Q: What does SevenNet-0 (machine-learned potential) give for Pb2B2SiO7 (P-421m)?
A: The bulk elastic modulus is 131 GPa.

Task: estimate the r2SCAN result for Mg3TiAu4 (Pmmm, #47).
Answer: bulk elastic modulus 103 GPa

Q: What does r2SCAN give for Ag4Au4Sb (I4/mmm, #139)?
A: The bulk elastic modulus is 113 GPa.

Q: What does r2SCAN give for CrIn12 (Im-3, #204) (remark: not the ground state)?
A: The bulk elastic modulus is 44 GPa.

Task: estimate the SevenNet-l3i5 (machine-learned potential) result for Be3SO2 (Cmc21).
Answer: bulk elastic modulus 142 GPa

Q: What does r2SCAN give for Sc4Hf3O12 (P-1, #2)?
A: The bulk elastic modulus is 162 GPa.

Task: estimate the MACE-MPA-0 (machine-learned potential) result for ZrRh5 (Cmmm, #65).
Answer: bulk elastic modulus 224 GPa

Q: What does r2SCAN give for ZrNbSnC (P-3m1, #164)?
A: The bulk elastic modulus is 145 GPa.

Task: estimate the r2SCAN result for CrPd6Au (P4/mmm).
Answer: bulk elastic modulus 173 GPa

Q: What does r2SCAN give for Ca2CoSn8 (P4/mmm)?
A: The bulk elastic modulus is 52 GPa.

Q: What does r2SCAN give for YZrGe (I4/mmm, #139)?
A: The bulk elastic modulus is 80 GPa.

Q: What does GAM give for Mg3STe2 (P3m1, #156)?
A: The bulk elastic modulus is 36 GPa.

Task: estimate the r2SCAN result for HfPt9Al2 (P4/mmm, #123).
Answer: bulk elastic modulus 247 GPa

Q: What does r2SCAN give for Ca6Rh2In (Immm, #71)?
A: The bulk elastic modulus is 35 GPa.

Q: What does r2SCAN give for ZrCo6Ge6 (P6/mmm, #191)?
A: The bulk elastic modulus is 189 GPa.

Q: What does AM05 give for B2 TiCo (Pm-3m)?
A: The bulk elastic modulus is 196 GPa.
In experiments on TiCo (Pm-3m), the bulk modulus is 154 GPa.

Task: estimate the r2SCAN+rVV10 result for C15H15FN2OS (Cc, #9).
Answer: bulk elastic modulus 13 GPa

Task: estimate the r2SCAN result for CrCoIrAl (F-43m).
Answer: bulk elastic modulus 228 GPa

Task: estimate the r2SCAN result for Ca2CoGa4Ge2 (I4/mmm, #139).
Answer: bulk elastic modulus 71 GPa

Q: What does r2SCAN give for KLi2Sb (Pmmn)?
A: The bulk elastic modulus is 18 GPa.

Task: estimate the r2SCAN+rVV10 result for Tl2PdAs4Se6S2 (P-1).
Answer: bulk elastic modulus 24 GPa

Task: estimate the PBEsol result for Cs2CaCd2S4 (C2/m, #12).
Answer: bulk elastic modulus 29 GPa

Task: estimate the PBEsol result for HfZrC (Imma, #74).
Answer: bulk elastic modulus 144 GPa

Q: What does PBEsol give for Y3Ge5Br (Pmmn, #59)?
A: The bulk elastic modulus is 68 GPa.

Q: What does PBEsol give for RhPtGe (F-43m, #216)?
A: The bulk elastic modulus is 211 GPa.

Task: estimate the r2SCAN+rVV10 result for LiBH3 (C2/m).
Answer: bulk elastic modulus 34 GPa

Q: What does r2SCAN give for Zr3Pd4Sb4 (I-42m, #121)?
A: The bulk elastic modulus is 111 GPa.

Q: What does r2SCAN give for Mg8Sb (I4/mmm)?
A: The bulk elastic modulus is 42 GPa.

Q: What does PBEsol give for BaPdCd (P4/nmm)?
A: The bulk elastic modulus is 36 GPa.

Q: What does r2SCAN give for Ta2Ni4Zn3 (P-3m1, #164)?
A: The bulk elastic modulus is 191 GPa.

Task: estimate the PET-MAD-S 1.6 (machine-learned potential) result for Cd2Hg2S3Se (Amm2, #38).
Answer: bulk elastic modulus 54 GPa

Task: estimate the r2SCAN+U result for PtCrTaO6 (P42nm, #102).
Answer: bulk elastic modulus 245 GPa